First-principles data

CuYTe2 (space group R3m, No. 160); TPSS (remark: doubtful: the gap is so narrow that the bands may be inverted); hole mass (harmonic mean over directions): 0.329 m_e
TlYGeBr6 (space group P312, No. 149); r2SCAN+rVV10; mean electron effective mass: 1.20 m_e
BaSi(PO4)2 (space group C2/m, No. 12), H at an interstitial site (H_i), at the allowed chemical potentials that minimize its formation energy; r2SCAN with HSE06 band edges; formation energy with Fermi level at valence band top (charge +1): -1.72 eV; formation energy with Fermi level at valence band top (charge 0): 3.08 eV; formation energy with Fermi level at valence band top (charge -1): 7.18 eV
Sr2LaPtO6 (space group P2_1/c, No. 14); r2SCAN; net magnetic moment: 0.10 μB/atom
Ba4Nb2O9 (space group P321, No. 150); HSE06; calculated least direct gap: 5.25 eV
CoGa(BO3)2 (space group R-3, No. 148); r2SCAN+U; volume: 8.2 Å³/atom
VRh3 in contact with AlGaN2(000-1); r2SCAN with HSE06 band edges (remark: this method failed its lab check); electron barrier: 1.66 eV; hole barrier: 2.53 eV
Pt5Ge2 (space group C2/c, No. 15); r2SCAN; shear modulus: 54.9 GPa; Young's modulus: 150 GPa; Poisson ratio: 0.37; density: 16.4 g/cm³; hydrostatic bulk modulus: 185 GPa; universal anisotropy index: 0.60
Sr2ZrAlO6 (space group Fm-3m, No. 225); PBEsol; lowest optical phonon at the zone centre (negative if imaginary): 42.00 cm⁻¹; electron-phonon coupling constant λ: 0.153; electrons' mean free path at 300 K: 6.615 nm
Ni3Sn4 (space group R-3m, No. 166), (0001) surface plane, outermost layer Sn, subsurface Ni; r2SCAN; work function: 3.92 eV
NbPtGe (space group P-6m2, No. 187), (11-20) surface plane, 10.8 Å thin film; MS-PBEl; work function: 4.60 eV
ZnAsTe (space group Pmn2_1, No. 31), at the lattice parameters of CoAsTe; r2SCAN+rVV10; density of states within about 0.2 eV of the Fermi level: 0.368 states/eV per atom
ordered GeTe0.8Se0.2 (space group C2/m, No. 12); r2SCAN+rVV10; bulk modulus: 57 GPa; vs measured: GeTe0.8Se0.2 (alloy, R3m): bulk modulus = 45 GPa (synchrotron powder XRD in a diamond anvil cell)
CsSmCdTe3 (space group Cmcm, No. 63); r2SCAN+rVV10; vibrational free energy (50 K): 14 meV/atom; vibrational free energy (100 K): 5 meV/atom; vibrational free energy (200 K): -29 meV/atom; vibrational free energy (298 K): -74 meV/atom; vibrational free energy (600 K): -259 meV/atom; vibrational free energy (1000 K): -565 meV/atom
TlBaPb2Cl8 (space group Pmmm, No. 47); r2SCAN+rVV10; electron density of states mass: 4.8 m_e; effective density of conduction states at 300 K: 2.6e+20 per cm³; distance to the next conduction band of its spin: 2.85 eV; hole mass: 3.8 m_e; hole density of states mass: 5.6 m_e; effective density of valence states at 300 K: 3.3e+20 per cm³
Y2Rh4GaSi3 (space group P-4m2, No. 115); r2SCAN; width of hyperbolic range: 0.00 eV; mean interband ε2 from 800 to 2500 nm: 40